r2SCAN run on Sn7Co8La21C12 (space group Fm-3m) finished: μ0M = 0.042 T, spin polarisation at the Fermi level = -2 %
r2SCAN run on Zn2EuPN4 (space group I-42m) finished: μ0M = 0.75 T, spin polarisation at the Fermi level = 99 %
r2SCAN run on ordered Sc3In0.75Al0.25 (space group P4/mmm) finished: μ0M = 0.24 T, spin polarisation at the Fermi level = 68 %
r2SCAN run on AlCoMn2 (space group F-43m) finished: μ0M = 0.46 T, spin polarisation at the Fermi level = 71 % [measured: saturation moment per atom = 0.4875 μB (polycrystal, 5 K, SQUID)]